Computed values

At the r²SCAN with HSE06 band edges level, a chlorine-for-sulfur substitution in Ag3Cu3P2S8 (P1) (on the 1a site, fractional coordinates 0.4, 0.5, 0.78) shows a (+1/0) donor level above the valence band of 1.02 eV, a (+1/0) donor level below the conduction band of 1.31 eV, a (0/−1) acceptor level above the valence band of 1.17 eV and a (0/−1) acceptor level below the conduction band of 1.17 eV. At the DFT (r2SCAN) level, Y4PdIn3 (P4/mmm) shows an ε_2^inter(0.5 eV) of 37, an ε_2^inter(0.75 eV) of 41, an ε_2^inter(1 eV) of 34, an ε_2^inter(1.25 eV) of 25, an ε_2^inter(1.5 eV) of 21 and an ε_2^inter(2 eV) of 18. At the r²SCAN+rVV10 level, TlCa2AcTe4 (P2/m) shows a hole effective mass m_h* at 3° to the [101] axis of 0.37 m0, a hole effective mass along the b axis of 0.67 m0 and a hole effective mass m_h* at 3° to the [10−1] axis of 7.3 m0. According to hybrid DFT (HSE06), Y3Sb2As (P-3m1) has a calculated band gap with SOC of 0.00 eV. At the r²SCAN+rVV10 level, CsRbGeS3 (C2/m) shows an effective mass of electrons of 1.40 m0. At the evGW0@r²SCAN level, Li2SnF6 (P321) ((10-10)-plane biaxial strain: +1%) shows a calculated smallest valence-to-conduction band gap at the same k-point of 10.72 eV. At the N12 level, Cd4Zn2Se5Te (P3m1) (at 1.5 gigapascals) (remark: doubtful: the gap is so narrow that the bands may be crossed or inverted) shows a calculated smallest valence-to-conduction band gap at the same k-point of 0.016 eV. At the strained cells' levels (r²SCAN, without spin-orbit coupling) level, Sn3TeSe2 (P21/c) (temperature: 600, bands: hse06, carriers: electrons, doping: 19) shows a deformation potential constant E_1 for electrons of 4.3 eV. According to r²SCAN+rVV10, Ga2SeS2 (I41md) (temperature: 600 K) has an a-axis lattice thermal conductivity of a single 100 nm grain of 1.3 W m-1 K-1, a phonon thermal conductivity in the b direction inside one 100 nm grain of 1.3 W m-1 K-1 and an intragranular κ_lat along the c axis (grain size 100 nm) of 1.0 W m-1 K-1. At the DFT (PBEsol) level, Ga4B2As3Sb3 (P3m1) (remark: doubtful: differences from other cells or methods may come from unequal k-meshes, smearings or other settings) shows a softest optical mode frequency at q = 0 (negative if unstable) of 31.07 cm^-1. At the r²SCAN+rVV10 level, GeTe (Pnma) shows a phonon cut-off frequency ν_max of 189 cm^-1, an arithmetic mean of the phonon frequencies of 111 cm^-1, a Debye temperature from the mean phonon frequency of 214 K, a largest gap in the phonon spectrum of 39 cm^-1, a zero-point energy (ZPE) of 20.7 meV atom⁻¹ and a specific heat capacity at constant volume c_V (T = 298 K) of 0.242 J g⁻¹ K⁻¹. As measured, GeTe (rhombohedral, R3m) has a Debye temperature of 215.3 K (ceramic, 300 K, from elastic constants, derived from ultrasonic sound velocities). At the DFT (r2SCAN) level, PtGe (P213) shows an average volume per atom of 16.5 Å³/atom. In experiments on PtGe (Pnma), the volume is 16.14 Å³/atom (diffraction). According to DFT (r2SCAN), Nb2CSe (P63/mmc) has a principal EFG component V_zz at the Nb site of 4.33 ×10²¹ V/m², an EFG asymmetry parameter η at the Nb site of 0.00, a Nb NQCC (absolute value) of 33.5 MHz, a max. NQR freq. (Nb) of 5.58 MHz, a principal EFG component V_zz at the C site of 0.39 ×10²¹ V/m² and an EFG asymmetry parameter η at the C site of 0.00. According to DFT (r2SCAN), the LaCuGe2(131) surface (Cmcm) has a surface energy of 0.91 J/m2. According to hybrid DFT (HSE06), Hg2ZnSe3 (Cc) has a calculated E_gap of 0.53 eV. At the r²SCAN+U level, NiBO3 (R-3) shows a D_calc of 4.67 g/cc and an energy above the convex hull of competing phases of 75 meV atom⁻¹. At the r²SCAN+rVV10 level, a NiSi2(111) contact to 1L-α-In2Se3 (octahedral In down) (remark: the sheet didn't stay whole) shows an unrelaxed work of separation W_sep of 0.669 J/m2, an interface distance d of 2.514 Å, a contact work function of 4.757 eV and a ΔE_vac on adding the sheet of -0.714 eV. According to r²SCAN+rVV10, Mo substituting for Mg in wurtzite MgTe (P63mc) (1 in 24) has a ΔE_sub of 4.37 eV. At the DFT (r2SCAN) level, MgFe2O4 (P4122) shows a D_calc of 4.57 g/cc, an energy above the convex hull of competing phases of -25 meV atom⁻¹ and an atomisation energy per atom of 5.28 eV/atom. Experiment gives MgFe2O4 (spinel, Fd-3m) a density of 4.52 g/cm³ (X-ray density). At the DFT (r2SCAN) level, Na3Er(PO4)2 (C2/m) (remark: 4f levels left out) shows a formation energy relative to the convex hull of 0.0 meV atom⁻¹ and a D_calc of 4.11 g/cc. At the hybrid DFT (HSE06) level, HoSF (P4/nmm) (remark: 4f levels left out) shows a calculated E_gap of 2.21 eV. At the HSE06 + spin-orbit coupling level, p-type carriers in SrHf(AsO4)2 (C2/m) shows a thermoelectric power (TEP) at 900 K with doping of 1e+18 per cubic centimetre of 825 μV/K, a thermoelectric power (TEP) at 900 K with doping of 1e+19 per cubic centimetre of 627 μV/K, a thermoelectric power (TEP) at 900 K with doping of 1e+20 per cubic centimetre of 428 μV/K and a thermoelectric power (TEP) at 900 K with doping of 1e+21 per cubic centimetre of 228 μV/K. At the r²SCAN+rVV10 level, IrTe5 (C2/m) shows a Fermi-level DOS projected onto Ir 5d orbitals (per eV per Ir atom) of 0.35, a Fermi-level DOS projected onto Te 5s orbitals (per eV per Te atom) of 0.036 and a Fermi-level DOS projected onto Te 5p orbitals (per eV per Te atom) of 0.46. At the r²SCAN with HSE06 band edges level, a zirconium-for-bismuth substitution in CsBiF6 (R-3) shows a zero-phonon energy for hole capture at a centre of charge -1 of 2.78 eV.